Calculated properties

RbRuS2 (C2/c) / r²SCAN+rVV10 / electron effective mass at 4° from the a axis 1.4 m_0 / b-axis electron effective mass 5.1 m_0 / effective mass of electrons at an angle of 4° to the normal of the ab plane 6.4 m_0
15R-SiC, substitutional Cr on the Si site (site 5 of 5), substitution level 1/35 / r²SCAN+rVV10 / theoretical widest gap in the density of states around E_F 1.762 eV / theoretical energy separation between the highest filled and lowest empty states 1.762 eV; vs experimental value: undoped SiC (15R, R3m): band gap = 3.0 eV (indirect)
C12H12N2O4S2 (C2/c) / r²SCAN+rVV10 shifted to the HSE06 gap / principal refractive index at 589 nm (28° from a) 1.60 / index of refraction at 589 nm for light polarized 35° from the c-axis 1.93 / refractive index for 589 nm light polarised parallel to the b-axis 2.08
Zr2IrSi (P21/m) / r2SCAN / absorptive part of the interband relative permittivity at 3 eV 12 / absorptive part of the interband relative permittivity at 5 eV 10
tetragonal ScCoGe (P4/nmm, #129) / r2SCAN (remark: The state that began with all its spins parallel has lost its moments, and lies 23 meV per spin above this order in r2SCAN, which is far less than parallel spins do in the model. So its spins don't follow the model, and none of these values can be relied on) / AFM–PM transition temperature T_N 272 K / T_ord (mean field) 487 K / T_CW -1040 K / bandwidth of the spin-wave dispersion 412 meV / highest magnon speed 130 km/s
orthorhombic Sc4GaBiN (Cmcm, #63) / r2SCAN / number of 3d electrons per scandium atom in filled states 1.7 / Sc 3d-band center vs. E_F (occupied states) -2.41 eV / number of 4s electrons per gallium atom in filled states 1.3 / Ga 4s-band center vs. E_F (occupied states) -6.43 eV / number of 4p electrons per gallium atom in filled states 2.8 / Ga 4p-band center vs. E_F (occupied states) -1.66 eV
V0.75Cr0.25 (Im-3m, #229), random alloy / r2SCAN / ⟨d_NN(V–V)⟩ 2.57 angstrom / average first-neighbour V–Cr interatomic distance 2.55 angstrom / ⟨d_NN(Cr–Cr)⟩ 2.53 angstrom
monoclinic Ag2Rh3O8 (C2/m, #12) / r2SCAN / silver site moment 0.06 μB
MgAl2O4 spinel, at the r2SCAN geometry / r²SCAN0 / theoretical band-gap energy 8.43 eV
monoclinic Ta4Cr2Al3C3 (C2/c, #15) / r2SCAN / number of 2p electrons per carbon atom in filled states 3.3 / C 2p-band center vs. E_F (occupied states) -4.90 eV
monoclinic WAlO4 (C2/m, #12), +1% isotropic strain within the (001) plane / PET-OMAD-S+D3(BJ) (machine-learned potential) / lowest q = 0 optical phonon frequency ν_opt (minus sign if imaginary) 163.9 cm⁻¹
hexagonal Na2MgSn(10-11) slab (P6_3/mmc, #194), terminated by Na over NaMg, from the bulk band edges / HSE06 / surface ionization energy 2.86 eV
Ag3Sn (Fm-3m) / r2SCAN / ΔH_f 0.06 eV/atom; vs experimental value: Ag3Sn (Pmmn): formation enthalpy = -18.76 kJ/mol (298.15 K, solid-state EMF at 327-427 K)
C13H8BrNOS (P21) / r²SCAN+rVV10 / elastic stiffness constant C11 23.0 GPa / elastic stiffness constant C12 7.3 GPa / elastic stiffness constant C13 10.7 GPa / elastic stiffness constant C22 14.0 GPa / elastic stiffness constant C23 7.6 GPa / elastic stiffness constant C33 15.9 GPa
trigonal Ba5Ta4O15 (P-3m1, #164), Ta interstitial / r²SCAN with HSE06 band edges (remark: further charges may be stable) / E_ZPL (hole capture, initial charge +3) 3.25 eV / lattice reorganization energy λ (h⁺ capture, initial q = +3) 0.97 eV / mean phonon energy E_ph for capture of a hole by the +3 charge state 67 meV / lower bound on the electron–phonon coupling strength (Huang–Rhys S) for hole capture at defect charge +3 14.4 / classical NMP hole-capture barrier (initial charge state +3) 1.35 eV / photoluminescence peak energy for radiative recombination of a valence-band hole with the defect in charge state +3 2.28 eV
tetragonal YMg9Zn2 (I4_1/amd, #141) / r2SCAN / ρλ figure of merit along the worst transport axis 25.1 ×10⁻¹⁶ Ω m²
monoclinic K2PbZn2Se4 (C2/m, #12) / r²SCAN+rVV10 / m_h* (∥ b) 0.46 m_0 / hole eff. mass (c direction) 0.75 m_0 / m_h* (⊥ bc plane) 13 m_0
tetragonal ZrZnAg2 (I-4m2, #119) / PBEsol / lowest q = 0 optical phonon frequency ν_opt (minus sign if imaginary) 125.9 cm⁻¹
Al6P3SbAs2 (Cm) / MACE-MPA-0 (machine-learned potential) / lowest q = 0 optical phonon frequency ν_opt (minus sign if imaginary) 66.16 cm⁻¹
rhombohedral AgSn(SO4)2 (R-3, #148) / r2SCAN / magnitude of the S quadrupole coupling constant 5.19 MHz / highest nuclear quadrupole resonance frequency of sulfur 2.60 MHz
tetragonal YGaCu2O2Se2 (P4mm, #99) / MACE-MPA-0 (machine-learned potential) / lowest q = 0 optical phonon frequency ν_opt (minus sign if imaginary) -31.24 cm⁻¹
Ta3Li2 (I4/mmm) / HSE06 / second-order elastic constant C33 67.34 GPa / second-order elastic constant C44 18.95 GPa / Poisson's ratio (Voigt–Reuss–Hill average) 0.294 / longitudinal acoustic velocity (polycrystalline average) 3.124 km/s / transverse elastic wave velocity in the polycrystal 1.688 km/s / Debye temperature Θ_D from the average sound velocity 216.3 K
monoclinic SrPt2GaSn (P2_1/m, #11) / r2SCAN / number of 5d electrons per platinum atom in filled states 9.1 / Pt 5d-band center vs. E_F (occupied states) -3.43 eV / number of 4s electrons per gallium atom in filled states 1.3 / Ga 4s-band center vs. E_F (occupied states) -6.52 eV / number of 4p electrons per gallium atom in filled states 2.2 / Ga 4p-band center vs. E_F (occupied states) -3.20 eV
Ti2AlC MAX phase (P6_3/mmc, #194), +1.5% isotropic strain within the (10-10) plane / r²SCAN+rVV10 / density of states N(E) averaged over approximately E_F ± 0.2 eV 0.327 states/eV per atom